C6H6N2O4S [Cc]
functional: rVV10
average volume per atom: 10.1 Å3/atom
expt.: volume = 10.65 Å³/atom (291 K, diffraction)

Ta2CrMn3 [R-3m], 120° magnetically ordered state
functional: PBEsol
average volume per atom: 12.9 Å3/atom